DFT results

We ran HSE06 on CaBe(CO3)2 (space group P-4) and found that its theoretical direct band gap is 7.22 eV and its calculated density is 2.00 g/cm3.
We ran r²SCAN on Ca2CuO3 (space group #47) and found that its theoretical direct band gap is 1.33 eV.
When NOTa (P21/c) is measured, the smallest direct gap is 2.67 eV (powder, optical). We ran HSE06 on β-NOTa and found that its theoretical direct band gap is 3.37 eV.
We ran HSE06 on scheelite GeHfO4 and found that its theoretical direct band gap is 6.36 eV.
Measurements on Bi2O3 (β, tetragonal, P-421c) find a band gap of 2.58 eV. When alpha-Bi2O3 (space group P21/c) is calculated with r²SCAN+rVV10, the theoretical direct band gap is 2.86 eV.
We ran HSE06 on AuI3Rb4 (space group #139) and found that its theoretical direct band gap is 4.26 eV.
When As2GeS (space group #59) is calculated with HSE06, the theoretical direct band gap is 0.51 eV.
We ran HSE06 on CrGa2S4 (space group #12) and found that its theoretical direct band gap is 0.90 eV.